[r2SCAN+U] CoTa2O6 [P321]: atomic volume = 11 A^3/atom; vs experimental value: CoTa2O6 (P42/mnm): volume 11.43 Å³/atom (diffraction)
[r²SCAN] Cu2AlSeS2 [Cc]: atomic volume = 19 A^3/atom
[r2SCAN+rVV10+SOC] Si2S3 [R-3m]: atomic volume = 17 A^3/atom
[r²SCAN] Ti2GaC MAX phase: atomic volume = 14 A^3/atom
[r²SCAN] CsCu2Sc3Se6 [C2/m]: atomic volume = 24 A^3/atom
[r²SCAN] Sr4CaCdAl14 [I-42m]: atomic volume = 24 A^3/atom
[PET-OMat-S (machine-learned potential)] monoclinic Ge4Se3S [Cm, No. 8]: atomic volume = 29 A^3/atom
[r²SCAN] monoclinic thallium silver beryllium fluoride (TlAgBe2F6) [C2/c, No. 15]: atomic volume = 14 A^3/atom
[SOGGA] tetragonal strontium scandium oxide (Sr3Sc2O7) [I4/mmm, No. 139]: atomic volume = 14 A^3/atom
[r²SCAN] triclinic chromium platinum fluoride (CrPtF6) [P-1, No. 2]: atomic volume = 12 A^3/atom
[r²SCAN] orthorhombic intermetallic GdAl [Cmcm, No. 63]: atomic volume = 24 A^3/atom
[r2SCAN+rVV10] rhombohedral La7BCl12 [R-3, No. 148]: atomic volume = 30 A^3/atom
[HSE06] layered hexagonal MgMoN2, +0.5% uniaxial strain along [11-20]: atomic volume = 10 A^3/atom; vs experimental value: unstrained MgMoN2 (P63/mmc): volume 9.68 Å³/atom (298 K, diffraction)
[r²SCAN] cubic intermetallic LuPdCuCd [F-43m, No. 216]: atomic volume = 18 A^3/atom
[r2SCAN+rVV10] rhombohedral potassium thallium neptunium sulfide (KTl2Np3S8) [R3m, No. 160]: atomic volume = 30 A^3/atom
[r²SCAN] orthorhombic V72SnGe23N24 [Fmm2, No. 42]: atomic volume = 12 A^3/atom
[BEEF-vdW] rhombohedral intermetallic MnIr2Al4 [R-3m, No. 166]: atomic volume = 15 A^3/atom
[r2SCAN+rVV10] orthorhombic Ni10SnSiSe4 [Cmmm, No. 65], -2.4% uniaxial strain along [001]: atomic volume = 14 A^3/atom
[BEEF-vdW] orthorhombic iridium sulfide (IrS2) [Pnma, No. 62]: atomic volume = 17 A^3/atom; vs experimental value: volume 16.54 Å³/atom (diffraction)
[r2SCAN+D3(BJ)-ATM] Sc6O [P-31m], -1.5% uniaxial strain along [0001]: atomic volume = 21 A^3/atom
[SevenNet-l3i5 (machine-learned potential)] tetragonal intermetallic W4Nb7Mo [I4/mmm, No. 139]: atomic volume = 17 A^3/atom
[PBE0] tetragonal intermetallic Cs2SrMgBi2 [P-4m2, No. 115]: atomic volume = 44 A^3/atom
[r²SCAN] orthorhombic BiF3: atomic volume = 14 A^3/atom; vs experimental value: BiF3 (Fm-3m): volume 12.10 Å³/atom (295 K, diffraction)
[r2SCAN+rVV10] monoclinic C12H12FeN10O2 [P2_1/c, No. 14]: atomic volume = 9 A^3/atom